Simulation summary

HSE06 run on KCuTe in P-6m2, #187 finished: theoretical least direct gap = 1.68 eV
HSE06 run on Y(SeO3)F in P21/m, #11 finished: theoretical least direct gap = 5.70 eV, density = 3.88 g/cm³, energy above competing phases = -12 meV/atom
PBE+SOC run on elemental bismuth, (0001) thin film, roughly 8 angstroms thick finished: density of states within about 0.2 eV of the Fermi level = 0.190 states/eV per atom
r2SCAN+U run on Na2Co5I12 in P2/m, #10 finished: volume = 35.0 Å³ per atom
PBE run on Mg2Ni3Si Laves phase finished: formation energy = -0.47 eV per atom
r2SCAN+rVV10 run on GdBiSe3 in R3c finished: net magnetic moment = 0.00 μB per atom
PBE run on Zr3Os4Si2 in P-62m, #189 finished: net magnetic moment = 0.00 μB per atom
HSE06 run on Ba2CdP2 in Cmc21, #36 finished: theoretical least direct gap = 1.37 eV, density = 4.87 g/cm³, energy above competing phases = -63 meV/atom
r2SCAN run on ScVPd2Sn2 in I-42d finished: density = 7.60 g/cm³, cohesive energy = 4.44 eV/atom
r2SCAN run on BiAsO4 in P21/c finished: hole self-trapping energy = 0.52 eV, depth of the self-trapped hole's level = 1.82 eV
PBE run on Sc3IrC4 in Immm finished: formation energy = -0.51 eV per atom
Boltzmann equation in PBEsol run on CsLaZr2O6 in Pmc21, #26, temperature: 300 finished: mean lattice thermal conductivity at 300 K by the Boltzmann equation in PBEsol = 2.28 W/(m K), lattice thermal conductivity in its worst direction at 300 K by the Boltzmann equation in PBEsol = 1.95 W/(m K), ratio of the best direction's lattice thermal conductivity to the worst's at 300 K by the Boltzmann equation in PBEsol = 1.33, mean width of the phonons, as a share of their frequency, at 300 K by the Boltzmann equation in PBEsol = 4.8 %, share of the lattice thermal conductivity that is tunnelling between modes at 300 K by the Boltzmann equation in PBEsol = 28 %
r2SCAN+rVV10 run on Ba5Bi2O6I4 in C2/m, #12 finished: density = 5.12 g/cm³, energy above competing phases = 87 meV/atom, cohesive energy = 4.51 eV/atom
an independent-particle absorption spectrum (r2SCAN+rVV10, shifted to HSE06's gap) run on CuMgBO3 in P21/m, #11 finished: birefringence at 589 nm = 0.380, refractive index at 589 nm = 2.10, theoretical height of the onset of absorption above the band gap = 0.62 eV
an independent-particle absorption spectrum (r2SCAN+rVV10, shifted to HSE06's gap) run on SbAs3S6 in Pc, #7, gap: HSE06, wavelength: 589, thickness: 500 finished: theoretical height of the onset of absorption above the band gap = 0.14 eV, refractive index at 589 nm = 2.84, birefringence at 589 nm = 0.305
r2SCAN run on SrCa2SnO in P4/mmm, #123 finished: density = 4.18 g/cm³, energy above competing phases = 29 meV/atom, cohesive energy = 4.16 eV/atom, states at Fermi level = 0.01 per eV per atom
PBEsol run on Ti2NbCN2 in I4mm, #107, fixed Zr2NbCN2 cell finished: resistivity times mean free path, ρλ (along c) = 27.57 10⁻¹⁶ Ω m²
rev-vdW-DF2 run on Mo5Se7Te3 in Cm, sheet, 1 layer finished: theoretical smallest direct gap = 1.448 eV
optB88-vdW run on In3Al5Sb8 in Cm, #8 finished: hole mass (harmonic mean over directions) = 0.109 m_e
r2SCAN run on Sr2CoN2 in I4/mmm, #139 finished: volume = 18.6 Å³ per atom
the Bethe-Salpeter equation (on r2SCAN's bands) run on yttrium oxysulphate in C2/c, #15 finished: binding energy of the lowest singlet exciton by the Bethe-Salpeter equation = 1.062 eV, height of the first bright exciton above the lowest singlet = 0.000 meV, separation of the lowest singlet from the first that isn't dark = 0.000 meV, total oscillator strength of the first bright exciton = 1.43 per nm³, best-polarised oscillator strength of the first bright exciton = 4.3 per nm³, height of the lowest singlet exciton above the lowest triplet = 74.6 meV
Boltzmann equation in PET-MAD, on a structure that the potential relaxed and DFT didn't run on Rb2NaSbO3 in P213, #198, temperature: 300 finished: share of the lattice thermal conductivity that is tunnelling between modes at 300 K by the Boltzmann equation in a learned potential = 44 %, share of the heat-carrying phonons' scattering that is by four-phonon collisions at 300 K by the Boltzmann equation in a learned potential = 16 %, free path beyond which half of the heat is carried at 300 K by the Boltzmann equation in a learned potential = 6.1 nm
PBE run on NaLuO2 in P63/mmc, #194 finished: net magnetic moment = 0.00 μB per atom
r2SCAN run on potassium pentafluorotellurate(IV) in Pbcm, #57 finished: density = 3.58 g/cm³, energy above competing phases = -42 meV/atom, cohesive energy = 3.65 eV/atom [lab value: density = 3.547 g/cm³ (single crystal, 298 K, X-ray density)]
r2SCAN run on D019 MoCo3 finished: density = 9.82 g/cm³, energy above competing phases = 102 meV/atom, cohesive energy = 4.85 eV/atom, states at Fermi level = 0.69 per eV per atom
BEEF-vdW run on NaAl(CO3)2 in R-3, compare: mixture finished: formation energy in BEEF-vdW = -1.928 eV per atom, spread of the formation energy over BEEF-vdW's ensemble = 0.178 eV per atom, spread of the energy above the mixture of its competing phases = 40 meV per atom, share of the ensemble in which it lies below the mixture of its competing phases = 63 %
PBE run on PdZn in P4/mmm, #123, fixed NiZn cell finished: elastic constant C13 = 299.0 GPa, elastic constant C33 = 367.7 GPa, elastic constant C44 = 160.3 GPa, Poisson's ratio (Hill average) = 0.356, longitudinal speed of sound in a polycrystal = 6.311 km/s, transverse speed of sound in a polycrystal = 2.981 km/s
r2SCAN run on Ag-doped SnSe (10^18.5 cm⁻³) grown at 700 °C with an anion share of 1 finished: log10 of the holes per cm³ = 20.40, log10 of the compensating charge per cm³ = 15.65, supersaturation = -0.343 eV
PBEsol run on Sr2HfTiO6 in P4/mmm, #123, under biaxial strain of +1.5% in the (110) plane finished: strain normal to the (110) plane = -0.720 %
HSE06 with spin-orbit coupling run on bismuth tellurium iodide in P3m1, #156 finished: theoretical band gap = 0.44 eV [lab value: band gap = 0.38 eV (trigonal layered ambient-pressure phase)]
r2SCAN run on NaTcO(AsO4) in C2/c, #15 finished: density = 4.67 g/cm³, energy above competing phases = -21 meV/atom, cohesive energy = 4.72 eV/atom
r2SCAN+U run on Rb2CoPtF6 in P4/mmm, #123 finished: theoretical band gap = 1.66 eV